Calculated properties

GGA-PBEsol run on rubidium yttrium telluride RbYTe2 (#160) finished: elastic constant C33 = 56.01 GPa, elastic constant C44 = 17.65 GPa, Poisson's ratio (Hill average) = 0.262, longitudinal speed of sound in a polycrystal = 3.264 km/s, transverse speed of sound in a polycrystal = 1.854 km/s, elastic Debye temperature = 185.8 K
GGA-PBEsol run on Zr2AuAs4 (P-4m2) finished: elastic constant C33 = 162.5 GPa, elastic constant C44 = 52.37 GPa, Poisson's ratio (Hill average) = 0.308, longitudinal speed of sound in a polycrystal = 4.758 km/s, transverse speed of sound in a polycrystal = 2.507 km/s, elastic Debye temperature = 312.5 K
r²SCAN run on zirconium nitride Zr2N (#164) finished: elastic constant C33 = 308.9 GPa, elastic constant C44 = 21.13 GPa, Poisson's ratio (Hill average) = 0.371, longitudinal speed of sound in a polycrystal = 5.642 km/s, transverse speed of sound in a polycrystal = 2.554 km/s, elastic Debye temperature = 337.2 K
HSE12s run on vanadium molybdenum nitride V2MoN3 (#155) finished: elastic constant C33 = 1013 GPa, elastic constant C44 = 273.4 GPa, Poisson's ratio (Hill average) = 0.207, longitudinal speed of sound in a polycrystal = 10.27 km/s, transverse speed of sound in a polycrystal = 6.244 km/s, elastic Debye temperature = 997.7 K
optB86b-vdW run on PbAlO4B (#62) finished: elastic constant C33 = 155 GPa, elastic constant C44 = 89.7 GPa, elastic constant C66 = 55.6 GPa
GGA-PBEsol run on V-W-Re compound V2WRe2 (#166) finished: elastic constant C33 = 505.2 GPa, elastic constant C44 = 159.3 GPa, Poisson's ratio (Hill average) = 0.291, longitudinal speed of sound in a polycrystal = 5.707 km/s, transverse speed of sound in a polycrystal = 3.096 km/s, elastic Debye temperature = 426.2 K
PBE+D3 run on zinc telluride ZnTe finished: elastic constant C33 = 68.5 GPa, elastic constant C44 = 31.3 GPa, elastic constant C66 = 31.3 GPa [expt.: C44 31.2 GPa (300 K)]
revPBE+D3 run on filled skutterudite Fe4CeP12 (#204) finished: elastic constant C33 = 402 GPa, elastic constant C44 = 140 GPa, elastic constant C66 = 140 GPa
GGA-PBEsol run on Ta2RuAl3 (P63/mmc) finished: elastic constant C33 = 317.9 GPa, elastic constant C44 = 118.8 GPa, Poisson's ratio (Hill average) = 0.270, longitudinal speed of sound in a polycrystal = 5.756 km/s, transverse speed of sound in a polycrystal = 3.234 km/s, elastic Debye temperature = 433.4 K
GGA-PBE run on rutile MnF2 (#136) finished: elastic constant C33 = 150 GPa, elastic constant C44 = 25.5 GPa, elastic constant C66 = 61.4 GPa [expt.: C33 165.3 GPa (295 K, average of earlier room-temperature measurements), C44 30 GPa (rutile, single crystal, ultrasonic light diffraction), C66 69.7 GPa (295 K, average of earlier room-temperature measurements)]
GGA-PBEsol run on magnesium iridium palladium germanide Mg4IrPdGe2 (#187) finished: elastic constant C33 = 149.5 GPa, elastic constant C44 = 52.76 GPa, Poisson's ratio (Hill average) = 0.254, longitudinal speed of sound in a polycrystal = 5.174 km/s, transverse speed of sound in a polycrystal = 2.972 km/s, elastic Debye temperature = 379.6 K
revPBE run on TiFe (Pm-3m) finished: elastic constant C33 = 372 GPa, elastic constant C44 = 75.4 GPa, elastic constant C66 = 75.4 GPa [expt.: C44 74.9 GPa (B2 (CsCl type), ultrasonic resonance and velocity)]
HSEsol run on titanium tantalum aluminum carbide Ti2TaAlC2 (#164) finished: elastic constant C33 = 364.9 GPa, elastic constant C44 = 160.4 GPa, Poisson's ratio (Hill average) = 0.189
r²SCAN run on Ir-Pt compound Ir2Pt7 (#162) finished: elastic constant C33 = 434.3 GPa, elastic constant C44 = 90.38 GPa, Poisson's ratio (Hill average) = 0.364, longitudinal speed of sound in a polycrystal = 4.377 km/s, transverse speed of sound in a polycrystal = 2.023 km/s, elastic Debye temperature = 274.8 K
GGA-PBEsol run on NaLiMgS2 (P3m1) finished: elastic constant C33 = 53.03 GPa, elastic constant C44 = 20.48 GPa, Poisson's ratio (Hill average) = 0.260, longitudinal speed of sound in a polycrystal = 5.745 km/s, transverse speed of sound in a polycrystal = 3.270 km/s, elastic Debye temperature = 403.7 K
revTPSS run on monazite-type CrPbO4 finished: elastic constant C33 = 55.8 GPa, elastic constant C44 = 24.3 GPa, elastic constant C66 = 16.9 GPa
rVV10 run on titanium hafnium tantalum selenide TiHfTaSe6 (#156) finished: elastic constant C33 = 48.57 GPa, elastic constant C44 = 13.24 GPa, Poisson's ratio (Hill average) = 0.238
r²SCAN run on TiPt6Sn (P4/mmm) finished: elastic constant C33 = 311.9 GPa, elastic constant C44 = 85.78 GPa, Poisson's ratio (Hill average) = 0.346, longitudinal speed of sound in a polycrystal = 4.396 km/s, transverse speed of sound in a polycrystal = 2.132 km/s, elastic Debye temperature = 284.9 K